compound & space group & system & functional & remark & result & observed \\
\hline
UNi2Si2(112) & I4/mmm, no. 139 & - & DFT (r2SCAN) & - & surface energy 1.9 J/m² & - \\
Ni8Ga & I4/mmm & - & DFT (r2SCAN) & - & bulk modulus 211 GPa & - \\
BaMg4Zn2 & Cmmm, no. 65 & - & DFT (r2SCAN) & metallic, and in good metals electrons carry most of the heat & bulk over shear modulus 2.42; longitudinal sound speed 4.06 km/s; transverse sound speed 2.10 km/s; mean sound speed 2.35 km/s; Debye temperature 239 K; minimum lattice thermal conductivity 0.54 W/(m K) & - \\
Ti5Ga3O & P63/mcm, no. 193 & - & DFT (r2SCAN) & the magnetic order is undecided & net moment 0.0 μB per atom & - \\
cubic GeTe & - & - & DFT (r2SCAN) & - & volume 27 Å³ per atom & volume 26.81 Å³/atom (diffraction) \\
CsK2OCl & P4/mbm & - & MACE-MPA-0+D3(BJ) (machine-learned potential) & - & shear modulus (Hill average) 11.98 GPa; Young's modulus (Hill average) 30.89 GPa; elastic constant C11 44.50 GPa; elastic constant C12 16.08 GPa; elastic constant C13 12.13 GPa; elastic constant C33 50.27 GPa & - \\
hexagonal Na3P & P63/mmc & - & DFT (r2SCAN) & - & density 1.80 g/cm³; energy above competing phases -174 meV/atom; cohesive energy 2.12 eV/atom & density 1.75 g/cm³ (Na3As type, X-ray density) \\
amorphous Al2O3 & - & Ge on Al's site, mean over sites & hybrid DFT (HSE06) & this method failed its lab check; a learned potential made the glass & effective correlation energy U (charge 0) -0.82 eV & - \\
CaAgIrF6 & P-31c & - & DFT (r2SCAN) & has imaginary modes & most imaginary phonon frequency -16 cm-1; highest phonon frequency 535 cm-1; highest longitudinal phonon frequency at gamma 535 cm-1 & - \\
Lu5GaS9 & P-1, no. 2 & F replacing S (FS), Wyckoff 2i, x = 0.09, y = 0.98, z = 0.81, growth conditions giving the defect its lowest formation energy & r²SCAN with HSE06 band edges & - & formation energy with Fermi level in mid gap 1.10 eV & - \\
rhombohedral GeSe & R3m & wavelength: 1800, thickness: 2500, diameter: 30, bias: 5, gap: HSE06, bands: semilocal & AMSET (on r²SCAN's bands) & - & mobility of electrons in the photodiode 218.0 cm²/(V s); mobility of holes in the photodiode 153.7 cm²/(V s) & - \\
Ni2Si & Pnma, no. 62 & - & DFT (r2SCAN) & - & percent change of axes for 1 percent of volume (a) 0.55; percent change of axes for 1 percent of volume (b) 0.21; percent change of axes for 1 percent of volume (c) 0.24 & - \\
La4MgZn3 & Pmmm & - & DFT (r2SCAN) & - & colour CIELAB (L*) 83; colour CIELAB (a*) -4; colour CIELAB (b*) 1; colour CIELAB (C*) 4 & - \\
RuAl6 & Cmcm, no. 63 & - & DFT (r2SCAN) & - & shear modulus 67 GPa & - \\
CuBS2(10-1) & P21, no. 4 & terminated by B over S, from the bulk band edges & hybrid DFT (HSE06) & - & surface ionization energy 6.4 eV & - \\
cubic ZrO2 (110) grown on La2SiO5 (10-1) & - & - & r²SCAN+rVV10 with HSE06 band edges & - & valence offset (film less substrate) 0.496 eV; conduction offset (film less substrate) -0.751 eV & - \\
LaRh2As2 & P4/nmm & - & DFT (r2SCAN) & - & plasma frequency 3.17 eV; rms Fermi velocity 3.64 ×10⁵ m/s; resistivity times mean free path 19.3 ×10⁻¹⁶ Ω m²; lowest plasma frequency 1.84 eV; highest plasma frequency 3.66 eV; resistivity times mean free path along best axis 14.8 ×10⁻¹⁶ Ω m² & - \\
NiSbF & Pmmn, no. 59 & - & DFT (r2SCAN) & - & mean interband ε2 from 800 to 2500 nm 21 & - \\
Co4LiGaGe2 & P4/nmm, no. 129 & superlattice with 2/2 periodicity & DFT (r2SCAN) & - & net moment 0.1 μB per atom & - \\
LiMgAuSe2 & Pccm & - & r²SCAN+D3(BJ)+SOC & - & volume 22 Å³ per atom & - \\
ordered Sn0.25Ge0.5Si0.25S2 & P2, no. 3 & - & hybrid DFT (HSE06) & - & theoretical band gap 3.6 eV & - \\
AgFeS2(101) & I-42d, no. 122 & terminated by S over Fe, from the bulk band edges & hybrid DFT (HSE06) & - & surface ionization energy 6.9 eV & - \\
Na3Sr3GaP4 & P63mc, no. 186 & - & r²SCAN and r²SCAN+rVV10 & - & electronic permittivity 6.64; ionic permittivity 7.32; refractive index 2.58; birefringence 0.109; reflectance below the gap 0.194; electronic polarisability 43.2 Å³ per formula unit & - \\
FeF2 (101) deposited on CaAl4O7 (100) & - & - & r²SCAN+rVV10 & - & work of separation 1.31 J/m²; shortest distance across 1.81 Å; interface dipole 1.36 eV & - \\
YAg2BiSe4 & P2/m & - & DFT (r2SCAN) & - & elastic constant (C46) -4.1 GPa & - \\
Cu2ZnSnTeSe3 & Cm, no. 8 & - & r²SCAN+SOC & The undoped crystal's own electrons and holes change the coefficient by 10 μV/K or more up to 10¹⁹ per cm³ at 300 K, up to 10²⁰ at 600 K and up to 10²⁰ at 900 K, and the second set's often at heavier doping and lower temperature too. Those values, of which some even have their sign reversed, hang on the overlap, and on giving electrons and holes the same relaxation time. r2SCAN can close a real gap. HSE06 gives these bands a gap of 0.48 eV & undoped Seebeck coefficient (third, 300 K) -87 μV/K; undoped Seebeck coefficient (third, 600 K) -80 μV/K; undoped Seebeck coefficient (third, 900 K) -46 μV/K & - \\
MgTiPd2Ga2 & P-3m1, no. 164 & - & DFT (r2SCAN) & - & plasma frequency 4.73 eV; rms Fermi velocity 4.78 ×10⁵ m/s; resistivity times mean free path 11.4 ×10⁻¹⁶ Ω m²; lowest plasma frequency 4.48 eV; highest plasma frequency 5.20 eV; resistivity times mean free path along best axis 9.67 ×10⁻¹⁶ Ω m² & - \\
C16H12N2OS & P-1, no. 2 & - & DFT (r2SCAN) & - & r2SCAN gap without the coupling 2.90 eV & - \\
Zr4Pt2NiPd & Pm, no. 6 & - & PET-MAD-S 1.6 (machine-learned potential) & - & volume 19 Å³ per atom & - \\
TiS2 & P63mc, no. 186 & (0001) plane strained biaxially by +0.8% & r²SCAN+D3(BJ) & - & strain normal to the (0001) plane -0.382 % & - \\
ordered BaYAgSTe0.5Se1.5 & Cm, no. 8 & - & DFT-PBEsol & - & hole mass (harmonic mean over directions) 0.364 m_e; shear modulus (Hill average) 30.47 GPa; Young's modulus (Hill average) 76.54 GPa; highest zone-centre vibration of the computed cell 253.6 cm⁻¹; energy of mixing from BaYAgSSe2 and BaYAgSTe2 in the Cmcm structure 2.595 meV/atom; Poisson's ratio (Hill average) 0.256 & - \\
Rb2Co3S4 & Ibam, no. 72 & - & r²SCAN and HSE06 & - & electronic permittivity 4.88; ionic permittivity 3.68; refractive index 2.21; birefringence 0.352; reflectance below the gap 0.142; electronic polarisability 27.6 Å³ per formula unit & - \\